Crystal & Space group & Case & Theory & Average volume per atom [Å³/atom] & experiment \\
\hline
cinnabar (HgS) & P3221 & +1.6% biaxial strain in the (11-20) plane & r²SCAN+D4+SOC & 24.9 & unstrained HgS (P3221): volume 23.55 Å³/atom (diffraction) \\
Rb2CuTaTe4 & Fddd & - & r²SCAN+rVV10 & 36.1 & - \\
Pd$_2$Te$_3$ & Pmmn, orthorhombic & - & r²SCAN+rVV10 & 28.6 & - \\
Mn3FeCo2 & P4/mmm & - & MACE-MPA-0 (machine-learned potential) & 11.8 & - \\
Ga$_2$AlAsSb$_2$ & Imm2, orthorhombic & - & HSE06 & 26.9 & - \\
MnRu$_2$ & Cm, monoclinic & - & r²SCAN & 13.5 & - \\
Cu2ZrTe3 & C2/m & - & r²SCAN & 25.5 & - \\
BaSiBi & P1 & - & r²SCAN & 37.4 & - \\
Sr3(BO3)As & P63/mmc & - & r²SCAN & 19.6 & - \\
MnAl0.25Mg0.75Ge & P4/nmm & random alloy & r²SCAN & 17.1 & - \\
Hf5Pb & Cmmm & - & PBEsol & 21.7 & - \\
C$_{18}$H$_4$F$_4$N$_4$Se$_4$ & P$\bar{1}$, triclinic & - & rVV10 & 12.6 & - \\
Hf$_4$Ru$_3$Zn & P4/mmm, tetragonal & P = 8 GPa & PBEsol & 16.1 & - \\
ZrTiCu & I4mm, tetragonal & - & r²SCAN & 17.2 & - \\
Cs$_2$NpI$_5$Br & I4mm, tetragonal & - & r²SCAN+rVV10 & 44.3 & - \\
CsZnP & P$\bar{6}$m2, hexagonal & [1$\bar{1}$00] axis strained uniaxially by -0.8% & PBEsol & 27.2 & - \\
ScMo & Imma, orthorhombic & - & r²SCAN & 19.2 & - \\
Ba$_2$Rh$_4$Si$_5$ & Cmcm, orthorhombic & - & r²SCAN & 18.9 & - \\
CsLaMgBr6 & P-31c & - & r²SCAN+rVV10 & 40.1 & - \\
AcVO4 & Pnma & - & r²SCAN & 14.3 & - \\
Cu$_2$SiS$_3$ & Cmc2$_1$, orthorhombic & biaxial ε$_∥$ = -1%, (001) plane & PBEsol & 16.8 & - \\
Ti2W5 & R-3m & - & r²SCAN & 15.8 & - \\
HfTiNbZn & P4mm, tetragonal & - & mBEEF & 17.4 & - \\
ZrNi$_2$Zn & P6$_3$/mmc, hexagonal & - & r²SCAN & 14.3 & - \\
Al2TeSe2 & I41md & - & r²SCAN+rVV10 & 28.2 & - \\
ScCo$_3$B$_2$ & P6/mmm, hexagonal & - & AM05 & 9.9 & volume 10.23 Å³/atom (diffraction) \\
Mg$_2$Co$_5$B$_4$ & Pbam, orthorhombic & - & r²SCAN & 9.4 & - \\
SrCaLa$_2$Co & P4/mmm, tetragonal & - & r²SCAN & 35.6 & - \\
Y4NiAg & F-43m & - & r²SCAN & 25.0 & - \\
SrMg4O5 & C2/m & +1.5% biaxial strain in the (001) plane & PBEsol & 11.2 & - \\
TaSe3 & P21/m & - & r²SCAN+rVV10 & 21.7 & - \\
KCeCoF$_6$ & P$\bar{3}$1c, trigonal & - & r²SCAN+U & 17.7 & - \\